formula & symmetry & system & method & remark & result & experimental value \\
\hline
Ra2ReF8 & C2/m & - & HSE & - & computed energy gap 4.0 eV & - \\
titanium tungsten carbide TiWC$_{2}$ & No. 166 & - & r²SCAN & - & interband imaginary permittivity ε″ at 3 eV 12; interband imaginary permittivity ε″ at 5 eV 11 & - \\
Zr2MoAu & P4/mmm & +2.25% shear strain between [100] and [001] & MS-PBEl & - & density of electronic states g(E) within roughly 0.2 eV on either side of the Fermi level 0.768 states/eV per atom; mean magnitude of the group velocity on the Fermi surface 4.000 10⁵ m/s; strain energy per atom 0.978 meV atom⁻¹; τ 0.822 GPa & - \\
Ni-Zn compound NiZn$_{2}$ & No. 63 & - & r²SCAN & - & intraband plasma frequency 6.34 eV; Fermi-surface rms average of v$_{F}$ 7.60 ×10⁵ m/s; product of resistivity and mean free path 10.1 ×10⁻¹⁶ Ω m²; ω$_{p}$,min 5.04 eV; largest intraband plasma frequency 7.77 eV; resistivity scaling figure of merit ρλ for the best axis 6.90 ×10⁻¹⁶ Ω m² & - \\
YZn3Co2 & Cmmm & - & WC & - & density of electronic states g(E) within roughly 0.2 eV on either side of the Fermi level 0.718 states/eV per atom; near-E$_{F}$ spin polarization -26.49 %; highest spin magnetic moment among all atomic sites 1.066 μ_B & - \\
strontium scandium phosphide Sr$_{3}$ScP$_{3}$ & No. 14 & Sc antisite on the Sr site, site 4e at 0.31 0.74 0.79, in the growth that favours it most & r2SCAN+rVV10 with HSE06 band edges & further charges may be stable & formation energy (charge +1, Fermi level at VBM) -0.54 eV; formation energy (charge 0, Fermi level at VBM) 1.30 eV & - \\
strontium mercury germanide Sr$_{2}$HgGe & No. 221 & - & revTPSS & - & real part of the complex refractive index at 193 nm 0.872 & - \\
Mg-Ag-Al compound Mg$_{2}$AgAl & No. 38 & - & r²SCAN & - & average Bader volume per Mg atom 7.1 Å³; average Bader volume per Ag atom 33.0 Å³; average Bader volume per Al atom 28.6 Å³ & - \\
Sc$_{6}$PtP$_{2}$Se$_{3}$ & No. 12 & - & r²SCAN & - & EFG V$_{zz}$ (P) 0.15 ×10²¹ V/m²; EFG asymmetry (P) 0.19 & - \\
La-Ir-Pd-Al compound LaIr$_{2}$PdAl$_{4}$ & No. 166 & - & GGA-PBEsol & - & density of electronic states g(E) within roughly 0.2 eV on either side of the Fermi level 0.401 states/eV per atom; modulus of rigidity (Hill average) 65.15 GPa; isotropic Young's modulus in the Voigt–Reuss–Hill (VRH) scheme 165.5 GPa; second-order elastic constant C$_{11}$ 256.2 GPa; second-order elastic constant C$_{12}$ 94.57 GPa; second-order elastic constant C$_{13}$ 66.98 GPa & - \\
barium silver arsenide Ba$_{2}$AgAs & No. 160 & - & GGA-PBEsol & - & lowest zone-center optical phonon frequency (negative if imaginary) 56.76 1/cm & - \\
Ga-Sn-Bi compound GaSn$_{2}$Bi & No. 123 & - & r2SCAN+rVV10 & - & Bader partial charge averaged over Ga sites 0.03 e; Bader partial charge averaged over Sn sites 0.05 e; Bader partial charge averaged over Bi sites -0.12 e & - \\
Ti-Al compound Ti$_{5}$Al$_{7}$ & No. 12 & (201) surface plane & r²SCAN & - & surface energy γ 1.7 J/m^2 & - \\
ruthenium boride RuB$_{2}$ & No. 59 & - & vdW-DF3-opt1 & - & volume per atom 9 Å³ per atom & volume 8.97 Å³/atom (diffraction) \\
Y6ScTe8 & Fm-3m & - & r2SCAN+rVV10 & - & volume per atom 30 Å³ per atom & - \\
a-Sb$_{43}$S$_{57}$ & - & - & r2SCAN+rVV10 & a learned potential made the glass & mass density 4.19 g/cm3 & - \\
Al0.0625Ga0.9375N/Al0.875Ga0.125N on GaN(0001) & - & - & HSE06 + spin-orbit coupling & - & conduction band step from the first layer to the second layer 1.042 eV; computed E$_{g}$(first layer) 3.346 eV; computed E$_{g}$(second layer) 4.799 eV & - \\
BaLaScZrO$_{6}$ & No. 7 & - & HSE & - & computed energy gap 5.5 eV & - \\
barium iridium platinum oxide BaIrPtO$_{6}$ & No. 149 & (11$\bar{2}$0) surface plane, 10.6 Å film & HSE & - & magnetic moment 0.1 μ_B/atom & - \\
V3Mo5 & P4/mmm & -1.5% biaxial strain in the (001) plane & r²SCAN & - & lowest zone-center optical phonon frequency (negative if imaginary) 71.95 1/cm & - \\
magnesium molybdenum nitride MgMoN$_{2}$ & No. 194 & Tb at the Mg position & r2SCAN with HSE06 band edges & further charges may be stable; 4f levels left out & E(0/+) - E$_{VBM}$ 1.20 eV; E$_{CBM}$ - E(0/+) 0.04 eV & - \\
Mn-Rh-Pd compound MnRh$_{5}$Pd$_{2}$ & No. 139 & - & r²SCAN & - & logarithmic derivative of the magnetic moment with respect to volume 0.92; hydrostatic bulk modulus 223 GPa & - \\
CuInHfTe$_{2}$Se & No. 63 & - & r2SCAN+rVV10 & - & enthalpy of formation -0.7 eV atom⁻¹ & - \\
Ca2SnSiP4 & I-4 & - & GGA-PBEsol & - & computed smallest valence-to-conduction band gap at the same k-point 1.719 eV & - \\
Gd4Mo4O11 & Pbam & - & r²SCAN & the magnetic order is undecided & magnetic moment 0.0 μ_B/atom & - \\
barium indium iodide BaInI$_{3}$ & No. 14 & - & r²SCAN & - & magnetic moment 0.0 μ_B/atom & - \\
V2Mo8Al & C2/m & - & r²SCAN & - & volume per atom 15 Å³ per atom & - \\
niobium aluminum telluride Nb$_{6}$AlTe & No. 200 & - & r²SCAN & - & G 69.3 GPa; E-modulus 183 GPa; Poisson's ratio ν 0.32; ρ 8.27 g/cm3; hydrostatic bulk modulus 172 GPa; Ranganathan–Ostoja-Starzewski anisotropy index 0.03 & - \\
Co-Ni-Pt compound CoNi$_{5}$Pt$_{6}$ & No. 65 & - & r²SCAN & - & magnitude of the spin contribution to the cobalt magnetic moment in the presence of SOC 2.26 μ_B; magnitude of the spin contribution to the nickel magnetic moment in the presence of SOC 0.93 μ_B; magnitude of the spin contribution to the platinum magnetic moment in the presence of SOC 0.39 μ_B; total m$_{s}$ (with SOC) 8.79 μB per formula unit & - \\
fergusonite-type NdTaO$_{4}$ & - & at 300 K & r²SCAN & - & phonon frequency below which 50% of the heat is carried for a grain size of 100 nm 86 1/cm; phonon frequency below which 90% of the heat is carried for a grain size of 100 nm 367 1/cm & - \\
Na2TiPoO6 & R3 & - & r2SCAN shifted to the HSE06 gap & - & direct-transition absorption onset at α = 1 × 10⁴ cm⁻¹ 2.89 eV; computed absorption onset relative to the band gap 0.04 eV; direct-transition absorption onset at α = 10 × 10⁴ cm⁻¹ 3.39 eV; α$_{dir}$(589 nm) 0.00 per μm; maximum theoretical PV efficiency for a 0.5-micrometer-thick absorber (direct absorption only) 5.7 % & - \\
lanthanum iridium silicide La$_{2}$Ir$_{5}$Si$_{4}$ & No. 69 & - & r²SCAN & - & density of electronic states at ε$_{F}$ 0.44 per eV per atom & - \\